Simulation summary

[r2SCAN+rVV10 with HSE06 band edges] chalcopyrite MgGeP2(110)/hexagonal InGaO3(10-12) heterostructure: ΔEv (MgGeP2 relative to InGaO3) = 2.20 eV, ΔEc (MgGeP2 relative to InGaO3) = 0.99 eV
[PET-MAD-S 1.6 (machine-learned potential)] Al5P2AsSb2 [R3m], R3m order with 21% unlike pairs: bulk modulus B0 = 64 GPa
[HSE06 with spin–orbit coupling] GaAs0.5P0.5/Al0.1875Ga0.8125P heterojunction, pseudomorphic on GaP(001): ΔEc (Al0.1875Ga0.8125P relative to GaAs0.5P0.5) = -0.087 eV, ΔEv (GaAs0.5P0.5 relative to Al0.1875Ga0.8125P) = 0.504 eV, calculated Eg(GaAs0.5P0.5) = 1.816 eV, calculated Eg(Al0.1875Ga0.8125P) = 2.233 eV
[HSE06 with spin–orbit coupling] Sb2 Si1 Te4 [#166], free holes: max. power factor/τ (T = 300 K) = 23 ×10¹⁰ W/(m K² s)
[r2SCAN+rVV10] Ge1 O6 Pt2 [#12], 600 K: wavenumber below which modes carry 50% of the heat in a polycrystal with 100 nm grains = 105 1/cm, wavenumber below which modes carry 90% of the heat in a polycrystal with 100 nm grains = 225 1/cm
[r2SCAN+rVV10] CoGaNbS4 [Pnnm]: atomic volume = 19.2 Å³ per atom
[DFT (r2SCAN)] Ba3(AsO4)2 [R-3m]: elastic tensor component C11 = 118 GPa, elastic tensor component C12 = 52.4 GPa, elastic tensor component C13 = 51.7 GPa, elastic tensor component C33 = 159 GPa, elastic tensor component C44 = 37.2 GPa, elastic tensor component C14 = -7.2 GPa
[r2SCAN with HSE06 band edges] ordered In0.5Al0.5P [#122], vanadium incorporated on the In sublattice, under the most favorable growth conditions for the defect: defect formation energy at the valence band maximum (q = +2) = 1.34 eV, defect formation energy at the valence band maximum (q = +1) = 1.20 eV, defect formation energy at the valence band maximum (q = 0) = 1.48 eV, defect formation energy at the valence band maximum (q = -1) = 3.38 eV, defect formation energy at the valence band maximum (q = -2) = 6.23 eV
[DFT (r2SCAN)] hcp Ni [P63/mmc]: volume-normalised absorption cross-section of a small spherical particle in water over 400–700 nm = 14 μm²/μm³, volume-normalised absorption cross-section of a small spherical particle in water over 700–1350 nm = 3.4 μm²/μm³
[DFT (r2SCAN)] Al3 Hf3 Pd2 Rh1 [#189]: unscreened Drude ħω_p = 3.26 eV, lowest unscreened intraband plasma energy over electric-field directions = 2.43 eV, lowest plasmon energy = 15.14 eV, plasmonic figure of merit −ε′/ε″ at 633 nm = 0.07, solar-weighted absorptance of an optically thick sample = 44 %, visible light transmission (VLT) through a 10 nm film = 29 %
[DFT (r2SCAN)] Sn1 Ta1 Ti2 [#63]: electronic density of states N(EF) with SO coupling = 0.87 per eV per atom
[DFT (r2SCAN)] Co3 Pt5 [#65]: N(EF) = 0.62 per eV per atom
[DFT (r2SCAN)] Al9 Ir3 Sr2 [#15]: average partial charge on strontium by Bader partitioning = 1.24 e, average partial charge on iridium by Bader partitioning = -4.69 e, average partial charge on aluminum by Bader partitioning = 1.29 e
[DFT (r2SCAN)] Tm3Cu4Si4 [Immm]: mean Bader atomic volume of thulium = 14.6 Å³, mean Bader atomic volume of copper = 14.0 Å³, mean Bader atomic volume of silicon = 19.3 Å³
[r2SCAN+rVV10] monolayer PtTe2 on Ag(111): work of adhesion W_adh for rigid separation = 0.966 J m⁻², vertical distance between the monolayer and the surface = 2.66 Å, WF of the contact = 4.39 eV
[DFT (r2SCAN)] spinel magnesium chromite: bulk modulus B0 = 188 GPa; vs expt.: bulk modulus 189.6 GPa (with its pressure derivative fixed at 4, by X-ray diffraction, on a single crystal)
[DFT (r2SCAN)] Au4 Ca5 [#14]: N(EF) = 0.50 per eV per atom
[DFT (r2SCAN)] Co1 Ga1 Mg2 [#194]: plasma frequency = 2.83 eV, r.m.s. Fermi speed = 3.27 ×10⁵ m/s, ρλ = 22.2 ×10⁻¹⁶ Ω m², ħω_p,min = 1.82 eV, ωp,max = 3.22 eV, product of bulk resistivity and mean free path (ρ0λ) along the optimal axis = 18.4 ×10⁻¹⁶ Ω m²
[Hartree-Fock] B2 Cu2 S1 Se1 Te2 [#5] (remark: doubtful: it includes the strain energy of another functional's geometry): ΔE_mix vs. C2 Cu2B2SSe3 and C2 Cu2B2STe3 = 8.410 meV atom⁻¹
[r2SCAN+rVV10] ordered Ge0.5Si0.5F3 [#69]: nearest-neighbour bond length d(Si–F) = 1.69 Å, nearest-neighbour bond length d(Ge–F) = 2.18 Å
[DFT-PBEsol] ordered Ge0.4Si0.6 [#74], +2% biaxial strain parallel to (010), zero out-of-plane strain (remark: doubtful): electron band mass = 0.18 m_e
[DFT-PBEsol] Ba5 Bi2 O2 [#123]: atomic volume = 33.1 Å³ per atom
[r2SCAN+rVV10] F18 Nb3 Ni1 [#165]: theoretical density = 4.03 g/cm³, energy above the convex hull of competing phases = 16 meV atom⁻¹, energy of cohesion = 4.97 eV per atom
[DFT (r2SCAN)] GdOs2CP [Cmcm]: one-dimensional r.m.s. amplitude of vibration of gadolinium atoms at 0 K = 0.031 Å, one-dimensional r.m.s. amplitude of vibration of osmium atoms at 0 K = 0.029 Å, one-dimensional r.m.s. amplitude of vibration of carbon atoms at 0 K = 0.053 Å, one-dimensional r.m.s. amplitude of vibration of phosphorus atoms at 0 K = 0.043 Å
[DFT (r2SCAN)] O6 Ra2 Sb1 Tl1 [#225]: reflectance (λ = 450 nm) = 14 %, reflectance (λ = 550 nm) = 14 %, reflectance (λ = 633 nm) = 15 %, reflectance (λ = 650 nm) = 15 %
[r2SCAN+U] LiAgPuCl6 [P-31c]: formation energy relative to the convex hull = 0.0 meV atom⁻¹, theoretical density = 4.22 g/cm³
[r2SCAN+rVV10] P-3m1 Ag2F(01-11) on Fm-3m TiC(100): work per unit area to separate the interface into two free surfaces = 1.88 J m⁻², shortest interfacial contact distance = 2.14 Å, work function of Ag2F minus that of TiC = 0.116 eV
[hybrid DFT (HSE06)] CaPd3Te [P21/m]: calculated band gap = 0.00 eV
[DFT (r2SCAN)] Ge1 Pt2 Sr2 [#43]: formation energy per atom = -0.94 eV per atom
[DFT (r2SCAN)] hexagonal YGaO3 [#185], 600 K: phononic part of the thermal conductivity = 5.5 W/m-K, lattice thermal conductivity κ_pure of isotopically pure material = 5.6 W/m-K, κ_lat (grain size 100 nm) = 3.8 W/m-K, lattice thermal diffusivity = 1.8 mm²/s, ρc_v = 3.15 MJ/(m³ K), heat-capacity-weighted anharmonic phonon linewidth as a percentage of frequency = 6.1
[Boltzmann equation in r2SCAN+U] ferrous oxide [#15] (remark: without scattering by spins): lattice thermal conductivity anisotropy κ_max/κ_min at room temperature (r2SCAN+U) = 1.36, r2SCAN+U phonon thermal conductivity at room temperature in the direction of poorest heat conduction = 8.07 W/m-K, directionally averaged κL at room temperature (BTE, r2SCAN+U) = 9.84 W/m-K; vs expt.: FeO (wustite, Fm-3m): thermal conductivity 10 W/(m K) (296 K)
[r2SCAN+rVV10] cubic TiN(100)/tetragonal Ba2HfS4(001): shortest interfacial contact distance = 2.77 Å, interfacial dipole = -0.198 eV